First-principles data

We ran HSE06+D3 on Tl2Te (No. 194) and found that its cell volume per atom is 35 Å3/atom. In experiments on Tl2Te (C2/c), the volume is 32.68 Å³/atom (293 K, diffraction).
We ran GGA-PBE on ZnInAlS4 (No. 160) and found that its calculated widest band gap in the vicinity of the Fermi level is 1.288 eV and its calculated E_LUMO − E_HOMO is 1.288 eV.